At the r2SCAN with spin–orbit coupling level, NaTlSe in Pnma shows a magnitude of the valence-band spin splitting of 0.00 meV, an α (VB spin splitting) of 0.00 eV Å, an energy separation of the spin-split conduction bands of 0.00 meV and a conduction-band spin-splitting constant α of 0.00 eV Å.
At the r²SCAN level, Co2Ni in Immm shows a DOS at the Fermi level of 1.06 per eV per atom.
At the r2SCAN+rVV10 level, Rb4US5 in I4/m shows an electron DOS effective mass of 27 m0, a Nc at 300 K of 3.5e+21 cm^-3, an energy of the next conduction band above the lowest one of 0.07 eV, a hole effective mass of 13 m0, a hole density-of-states effective mass of 11 m0 and an effective density of states in the valence band at 300 K of 8.8e+20 cm^-3.
At the r²SCAN level, Pd2AuBi in P4/mmm shows a reflectance (λ = 450 nm) of 59 %, a reflectance (λ = 550 nm) of 61 %, a reflectance (λ = 633 nm) of 61 % and a reflectance (λ = 650 nm) of 61 %.
According to r2SCAN+rVV10, GaSnTaS5 in P1 has a formation enthalpy of -0.8 eV/atom.
At the r²SCAN level, Y5Mg2Fe2 in Cmce shows a principal component of the electric field gradient at the magnesium site of -0.99 ×10²¹ V/m², an asymmetry parameter η of the Mg EFG tensor of 0.21, a Mg quadrupolar coupling magnitude of 4.76 MHz, a highest Mg NQR frequency of 1.42 MHz, a principal component of the electric field gradient at the iron site of -3.48 ×10²¹ V/m² and an asymmetry parameter η of the Fe EFG tensor of 0.24.
According to r²SCAN, the (111) surface of Ta2Ni3Ru3 in Pmmm has a vacuum work function of 4.5 eV.
According to r2SCAN+rVV10, BaYbMgAs2 in Cmc21 has an occupied As 4s band center relative to the Fermi level of -10.88 eV, an As 4p electron count per atom (filled states) of 4.5 and an occupied As 4p band center relative to the Fermi level of -2.80 eV.
According to r²SCAN, a neutral vacant N site (Va_N) (site 1 of 6) in HfZr4NbN6 in P3m1 (supercell of 36 atoms) has a D(E) averaged from about 0.4 eV below to about 0.4 eV above EF of 0.339 states/eV per atom.
According to r2SCAN+U, the (10-4) surface plane of Mn3(PO4)2 (trimanganese bis(orthophosphate)) in P21/c (outermost layer O, subsurface O) has a sphere-integrated magnetic moment of the topmost manganese atoms of 4.14 μ_B.
According to r2SCAN with spin–orbit coupling, MnPt5Si in P4/mmm has a magneto-crystalline anisotropy energy density K_MCA of -4.92 MJ/m³, an anisotropy energy E_ani of -3.3 meV per magnetic atom and a spin magnetization μ₀M of 0.48 T.
According to PBEsol+DMFT at 600 K with a fixed double counting, paramagnetic, Fe5Ga in C2/m has a gap in the paramagnetic DMFT spectral function of 0.0 eV, a highest DMFT-calculated instantaneous local moment along the quantization axis of 2.43 μ_B and a largest dynamically screened local magnetic moment along a single axis in the paramagnetic phase (DMFT) of 1.97 μ_B.
At the r²SCAN level, Si4BC4P in R3m shows a B0 of 211 GPa.
Experimentally, LiSr2Be(B2O5)(BO3) (P21/c) has a volume of 11.46 Å³/atom (293 K, diffraction). At the r²SCAN level, LiSr2Be(B2O5)(BO3) in P21/c shows a mean atomic volume of 11 Å3/atom.
At the r2SCAN+rVV10 level, P21/c ZrO2(110) on I41/amd HfSiO4(110) shows an interfacial work of separation of 1.27 J m⁻², a shortest distance across the interface of 1.98 Å and a dipole-induced potential shift at the interface of -1.61 eV.
According to r2SCAN+rVV10, Cs2TlBr5 in Pnma has an energy separation between the two highest valence bands of 0.00 eV.
At the r²SCAN level, Cs6Au2O in P21/c shows a formation enthalpy of -0.5 eV/atom.
According to r2SCAN with spin–orbit coupling, RbTaS3 in P21/m has a r2SCAN band gap with spin-orbit coupling of 1.01 eV.
At the r2SCAN+U and HSE06 level, CoTiF6 in R-3 shows a frequency ω of the strongest infrared-active mode of 541 1/cm, an intensity of the strongest infrared line of 1919 km/mol, a total IR intensity of 3814 km/mol and a wavenumber of the highest-lying longitudinal polar phonon of 720 1/cm.
At the r²SCAN level, KTe3O6F in R-3 shows a principal component of the electric field gradient at the potassium site of -0.60 ×10²¹ V/m², an asymmetry parameter η of the K EFG tensor of 0.00, a K quadrupolar coupling magnitude of 0.879 MHz, a highest K NQR frequency of 0.440 MHz, a principal component of the electric field gradient at the tellurium site of -52.7 ×10²¹ V/m² and an asymmetry parameter η of the Te EFG tensor of 0.15.
At the r2SCAN+rVV10 level, Sr12Ca4BiAs3Te10 in R-3m shows a density ρ of 4.56 g cm⁻³, an energy relative to competing phases of 14 meV/atom and a cohesive energy of 4.09 eV/atom.
At the r²SCAN level, EuCo2Ga8 in Pbam shows a mean atomic volume of 16 Å3/atom.
According to r2SCAN+U+rVV10 shifted to the HSE06 gap, Cs2MoBr4Cl2 in C2/m has a refractive index (589 nm, nearly ⊥ ab plane) of 1.58, a principal refractive index at 589 nm (23° from b) of 2.19 and a refractive index at 589 nm in a direction 23° from the a axis of 2.24.
At the HSE06 level, Ca2MgAl2Si3O12 in P1 shows a calculated min. direct gap of 6.93 eV and a calculated band gap in the presence of spin-orbit coupling of 6.90 eV.